Computed values

Task: estimate the PET-OMAD-S (machine-learned potential) result for LiCuGa₂Se₄ [I4̄2m] (+1% strain along the [100] axis, no transverse cell relaxation).
Answer: lowest zone-center optical phonon frequency (negative if imaginary) 70.82 cm⁻¹

Q: What does DFT (r2SCAN) give for Ca₅OSe₄ [I4̄m2]?
A: The lowest zone-center optical phonon frequency (negative if imaginary) is 29.41 cm⁻¹.

Task: estimate the DFT (r2SCAN) result for V₂TaSn [Cmcm].
Answer: lowest zone-center optical phonon frequency (negative if imaginary) 88.82 cm⁻¹

Task: estimate the PET-OMAD-S (machine-learned potential) result for Hf₆NiGe₂ [P6̄2m].
Answer: lowest zone-center optical phonon frequency (negative if imaginary) 92.25 cm⁻¹

Task: estimate the vdW-DF3-opt2 result for HfTi₂ [P6/mmm].
Answer: lowest zone-center optical phonon frequency (negative if imaginary) 132.1 cm⁻¹

Q: What does HSE06+D3 give for Cd₂Al₂Se₃Te₂ [P3̄m1]?
A: The lowest zone-center optical phonon frequency (negative if imaginary) is 26.29 cm⁻¹.

Task: estimate the DFT-PBEsol result for CaMg₂Ga₂N₄ [Cm].
Answer: lowest zone-center optical phonon frequency (negative if imaginary) 110.7 cm⁻¹, average high-frequency dielectric constant 6.059 and static refractive index n(0) averaged over directions 2.462

Task: estimate the DFT (LDA) result for B2 RhAl [Pm-3m] (+2% biaxial strain in the (111) plane, other dimensions held).
Answer: lowest zone-center optical phonon frequency (negative if imaginary) 258.3 cm⁻¹

Q: What does DFT (r2SCAN) give for double perovskite NaLa₂TaO₆ (+2.25% shear deformation between [010] and [100])?
A: The lowest zone-center optical phonon frequency (negative if imaginary) is 61.43 cm⁻¹.

Q: What does DFT (r2SCAN) give for Li₂TlPO₄ [I4̄2m] (under uniaxial strain of -1.5% in the [100] direction)?
A: The lowest zone-center optical phonon frequency (negative if imaginary) is 46.32 cm⁻¹.

Task: estimate the rVV10 result for Sn₂PtS₄Se₂ [C2/m] ((100) biaxial strain, ε = -0.5%).
Answer: lowest zone-center optical phonon frequency (negative if imaginary) 51.62 cm⁻¹

Task: estimate the DFT (r2SCAN) result for Cs₂GeCl₅Br [I4mm].
Answer: lowest zone-center optical phonon frequency (negative if imaginary) 48.90 cm⁻¹, average high-frequency dielectric constant 2.841 and static refractive index n(0) averaged over directions 1.686

Q: What does DFT-PBEsol give for AgIn₄I₅ [R3̄m]?
A: The lowest zone-center optical phonon frequency (negative if imaginary) is 25.29 cm⁻¹.

Task: estimate the DFT-PBEsol result for Sc₂TiMnSi₂ [P4̄m2].
Answer: lowest zone-center optical phonon frequency (negative if imaginary) 152.2 cm⁻¹

Task: estimate the DFT (r2SCAN) result for CaCu₄In [F4̄3m] (under uniaxial strain of -1.5% in the [001] direction).
Answer: lowest zone-center optical phonon frequency (negative if imaginary) 104.1 cm⁻¹

Task: estimate the DFT (r2SCAN) result for KTl₂InBr₄ [P2/m].
Answer: lowest zone-center optical phonon frequency (negative if imaginary) 17.39 cm⁻¹, average high-frequency dielectric constant 4.190 and static refractive index n(0) averaged over directions 2.047

Q: What does MACE-MPA-0+D3(BJ) (machine-learned potential) give for K5AuSb2 [R-3m]?
A: The lowest zone-center optical phonon frequency (negative if imaginary) is 33.37 cm⁻¹.

Q: What does hybrid DFT (HSE06) give for SrLaAg₂Si₂ [P3̄m1]?
A: The lowest zone-center optical phonon frequency (negative if imaginary) is 80.17 cm⁻¹.

Task: estimate the PET-OMat-S (machine-learned potential) result for Hf₄CoAl [I422].
Answer: lowest zone-center optical phonon frequency (negative if imaginary) -48.29 cm⁻¹

Task: estimate the hybrid DFT (HSE06) result for RuPdNi2 [P4/mmm] (remark: doubtful: a missing or small moment may come from starting with too little spin, or none).
Answer: lowest zone-center optical phonon frequency (negative if imaginary) 154.9 cm⁻¹

Task: estimate the hybrid DFT (HSE06) result for BaO₃ [Aea2] (external pressure of 5 GPa).
Answer: lowest zone-center optical phonon frequency (negative if imaginary) 27.73 cm⁻¹

Task: estimate the hybrid DFT (HSE06) result for SrCuGe₃ [I4mm] (using the SrPtGe₃ cell parameters).
Answer: lowest zone-center optical phonon frequency (negative if imaginary) 91.64 cm⁻¹

When ZnGa2O4 (Fd-3m) is measured, the thermal conductivity is 22.9 W/(m K) (single crystal, 295 K, 2-omega method).
Task: estimate the DFT-PBEsol result for spinel ZnGa2O4 [Fd-3m].
Answer: lowest zone-center optical phonon frequency (negative if imaginary) 127.4 cm⁻¹, lattice thermal conductivity at 300 K, averaged over x, y and z 22.68 W/mK and lattice thermal conductivity (κ_xx + κ_yy + κ_zz)/3 at 300 K with one isotope per element 23.03 W/mK

Task: estimate the MACE-MPA-0 (machine-learned potential) result for NiPdZn₅ [P4/mmm] (remark: doubtful: it relaxed to a cell whose proportions differ from the given one's by over 8%).
Answer: lowest zone-center optical phonon frequency (negative if imaginary) 75.89 cm⁻¹

Q: What does PBEsol+D4+SOC give for Cd₃STe₂ [Imm2]?
A: The lowest zone-center optical phonon frequency (negative if imaginary) is 32.96 cm⁻¹.

Q: What does r2SCAN+rVV10 give for Si₂Se₃ [R3̄m] (using the Ge₂Se₃ cell parameters)?
A: The lowest zone-center optical phonon frequency (negative if imaginary) is 39.05 cm⁻¹.

Q: What does DFT (LDA) give for L12 ZrRh₃ ((111) biaxial strain, ε = +3.6%)?
A: The lowest zone-center optical phonon frequency (negative if imaginary) is 113.5 cm⁻¹.

Q: What does PET-OMat-S (machine-learned potential) give for Al₇As₅Sb₂ [R3m]?
A: The lowest zone-center optical phonon frequency (negative if imaginary) is 35.31 cm⁻¹.

Task: estimate the rigid-ion Morse (force field) result for LiZn₂AlO₄ [I4̄2m].
Answer: lowest zone-center optical phonon frequency (negative if imaginary) 203.4 cm⁻¹

Task: estimate the DFT-PBEsol result for AuCuGa₂Te₄ [I4̄2m].
Answer: lowest zone-center optical phonon frequency (negative if imaginary) 36.17 cm⁻¹

Task: estimate the DFT-PBEsol result for Tl₂GeClBr₃ [Immm].
Answer: lowest zone-center optical phonon frequency (negative if imaginary) -28.73 cm⁻¹

Task: estimate the Stillinger-Weber (force field) result for Hg3Zn5S5Se3 [P3m1] (-2.4% biaxial strain in the (0001) plane).
Answer: lowest zone-center optical phonon frequency (negative if imaginary) 21.59 cm⁻¹